DFT results

crystal  symmetry  system  measured  functional  remark  highest Γ-point phonon frequency [cm⁻¹]
trigonal InGa₂Al₃As₆ (indium gallium aluminum arsenide)  P3m1  (0001) biaxial strain, ε = +1.5%  -  r2SCAN  without LO-TO splitting  376
cubic Ca₃PBr₃  Pm3̄m  -  -  HSE06  without LO-TO splitting  226
cubic intermetallic TiPdNiGa  F4̄3m  -  -  LDA  without LO-TO splitting  232
tetragonal intermetallic V₃Cu₂  I4/mmm  under 9 GPa  -  r2SCAN  without LO-TO splitting  336
trigonal Co₄Nb₂O₉ (cobalt niobium oxide)  P3̄c1  -  highest zone-centre phonon = 781 cm⁻¹ (polycrystal, 295 K, Raman)  r2SCAN+U  without LO-TO splitting  780
trigonal Cd₃Be₃S₂Se₄  P3m1  -  -  PET-OMat-S (machine-learned potential)  without LO-TO splitting  581
pyrite-type SiN₂  -  +2% uniaxial strain parallel to [111]  -  LDA  without LO-TO splitting  1034
tetragonal TaN (tantalum nitride)  I4₁md  -  -  r2SCAN  without LO-TO splitting  602
tetragonal ordered SrS₀.₂₅Se₀.₇₅  P4/mmm  -  -  LDA  without LO-TO splitting  227
phi-AgIn2  I4/mcm  -1.5% biaxial strain in the (110) plane  -  r2SCAN  without LO-TO splitting  172
orthorhombic K₂TlCl₃ (potassium thallium chloride)  Immm  (100) biaxial strain, ε = +0.5%  -  LDA  without LO-TO splitting  164
monoclinic Ga₂O₃  -  under 15 GPa  Ga2O3 (β, C2/m) at ambient pressure: highest zone-centre phonon = 772 cm⁻¹ (298 K, Ag(10), highest Raman-active mode)  r2SCAN  without LO-TO splitting  821
BaNaSeF  P4/nmm  -  -  PBEsol  without LO-TO splitting  286
Sc(NH3)Cl3  P-1  -  -  r2SCAN+rVV10  without LO-TO splitting  3504
rhombohedral CoNbO₃ (cobalt niobium oxide)  R3̄  -  -  MACE-MPA-0 (machine-learned potential)  without LO-TO splitting  540
tetragonal scheelite BiVO₄  I4₁/a  -  BiVO4 (monoclinic scheelite (clinobisvanite), C2/c): highest zone-centre phonon = 826 cm⁻¹ (powder, Raman spectroscopy)  r2SCAN  without LO-TO splitting  825
trigonal ordered GaAs₀.₅Sb₀.₅  P3m1  under 4 GPa  -  PET-OMAD-S (machine-learned potential)  without LO-TO splitting  266
InRhO3  R-3  -  -  r2SCAN  without LO-TO splitting  635
monoclinic intermetallic Sc₃HfZr₂Ni₆  C2/m  (001) biaxial strain, ε = +1%  -  r2SCAN  without LO-TO splitting  239
rock salt ScS  -  -0.75% uniaxial strain parallel to [001]  -  rev-vdW-DF2  without LO-TO splitting  336
monoclinic NaICl₂  C2/c  (001) biaxial strain, ε = +2%  -  MACE-MPA-0 (machine-learned potential)  without LO-TO splitting  272
Y3InO  Pm-3m  -  -  r2SCAN  without LO-TO splitting  386
tetragonal NbNi₂Si₃ (niobium nickel silicide)  P4̄m2  -  -  HISS  without LO-TO splitting  385
BaSiS3  C2/m  -  -  r2SCAN  without LO-TO splitting  588